Simulation summary

* Na4Ag6Hg2S7 (space group Fmm2): r2SCAN mean atomic volume 22 Å³/atom
* TaIrCo$_{2}$ (space group P4/mmm): r2SCAN lowest ω$_{opt}$(Γ) (< 0 if imaginary) 128.9 cm-1
* NaAg$_{2}$Sb (space group I$\bar{4}$2d): r2SCAN+rVV10 computed energy gap 0.0 eV
* InAl$_{2}$N$_{3}$ (space group I$\bar{4}$m2), -4.5% biaxial strain in the (001) plane: PBEsol out-of-plane strain normal to (001) 5.104 %
* PNCl$_{2}$ (space group Ibca): r2SCAN+D4 mean atomic volume 23 Å³/atom; vs experimental value: PNCl2 (Pnma): volume = 22.48 Å³/atom (120 K, diffraction)
* HfNb$_{2}$MoN$_{4}$ (space group P2/m), +3% biaxial strain in the (001) plane: PBEsol computed energy gap 0.0 eV
* NiZn$_{3}$ (space group P4/mmm), on the lattice of NiCu3: PBEsol ρ$_{ab}$ (phonon-limited, 300 K) 4.461 μΩ cm, phonon-limited electrical resistivity ρ$_{c}$ at 300 K 3.235 μΩ cm, e-ph coupling constant 0.202, 300 K electron mean free path 20.46 nm
* NaOH (space group Pbcm): r2SCAN+D3 computed energy gap 4.4 eV
* LiSn2 (space group Pbam), no spin: r2SCAN crystal density 5.91 g/cm^3, cohesive energy 2.86 eV atom⁻¹, electronic DOS g(E$_{F}$) 0.373 per eV per atom
* α-LiNH2 (space group I-4): r2SCAN formation energy -0.6 eV atom⁻¹; vs experimental value: formation enthalpy = -179.5 kJ/mol, or -0.4651 eV/atom (powder, 298.15 K, National Bureau of Standards selected thermochemical value)
* Li3La3Bi4 (space group I-43d): PBE formation energy -0.7 eV atom⁻¹
* BaRhO3 (space group P63/mmc): r2SCAN crystal density 6.70 g/cm^3, energy above the lowest-energy combination of other phases 5 meV atom⁻¹, cohesive energy 5.06 eV atom⁻¹, electronic DOS g(E$_{F}$) 0.46 per eV per atom
* RbNa$_{2}$BP$_{2}$ (space group I4/mmm): G0W0@r2SCAN, before the exciton computed G0W0 band gap without excitonic effects 3.39 eV
* CsCl-type PdCa (space group Pm$\bar{3}$m): PET-OMAD-S (machine-learned potential) mean atomic volume 21 Å³/atom
* ScZrF$_{7}$ (space group P4$_{2}$nm): r2SCAN crystal density 3.58 g/cm^3, cohesive energy 5.88 eV atom⁻¹
* Rb$_{3}$Co$_{3}$F$_{14}$ (space group C2/m): r2SCAN+U (remark: the magnetic order is undecided) largest atomic magnetic moment 3.05 μB, J$_{s}$ 0.07 T, lowest energy among non-FM spin configurations, referenced to FM -23 meV per magnetic atom